We ran r²SCAN+rVV10 on Li2ZnSi in P6_3/mmc and found that its volume is 15.5 Å³/atom. When Li2ZnSi (P-3m1) is measured, the volume is 16.06 Å³/atom (diffraction). We ran DFT (PBEsol) on CuNiMnIn in P4/mmm (2 + 2 superlattice) and found that its formation energy is 0.00 eV/atom. We ran DFT (PBE) on Si4H in P2/m and found that its density is 1.75 g/cm³, its energy above competing phases is 43 meV/atom and its cohesive energy is 4.06 eV/atom. When In5GaSb5As in Cm is calculated with r2SCAN meta-GGA, the formation energy is -0.24 eV/atom.